Computed values

When rock salt ScS is calculated with r2SCAN with the coupling to phonons, the electronic heat capacity coefficient γ_el (r2SCAN functional) is 4.56 mJ/(mol K²). Experiment gives ScS (Fm-3m) a Sommerfeld coefficient of 5.16 mJ/(mol K²) (below 9 K, from the specific heat, on a polycrystal). We ran r2SCAN with the coupling to phonons on Sb1 Ta3 (space group Pm-3n, no. 223) and found that its electronic heat capacity coefficient γ_el (r2SCAN functional) is 3.65 mJ/(mol K²). Experimentally, Sb1 Ta3 (Pm-3n) has a Sommerfeld coefficient of 4.28 mJ/(mol K²) (in a somewhat non-stoichiometric sample, from the heat capacity, on a sintered polycrystal). We ran r2SCAN with the coupling to phonons on Mo1 Re1 (space group Pm-3m, no. 221) and found that its electronic heat capacity coefficient γ_el (r2SCAN functional) is 9.93 mJ/(mol K²). In experiments on Mo0.5Re0.5 (alloy, bcc, Im-3m), the Sommerfeld coefficient is 4.4 mJ/(mol K²) (heat capacity). We ran r2SCAN with the coupling to phonons on Nb2InC MAX phase and found that its electronic heat capacity coefficient γ_el (r2SCAN functional) is 5.67 mJ/(mol K²). Measurements on it find a Sommerfeld coefficient of 12.6 mJ/(mol K²) (polycrystal, low-temperature heat capacity).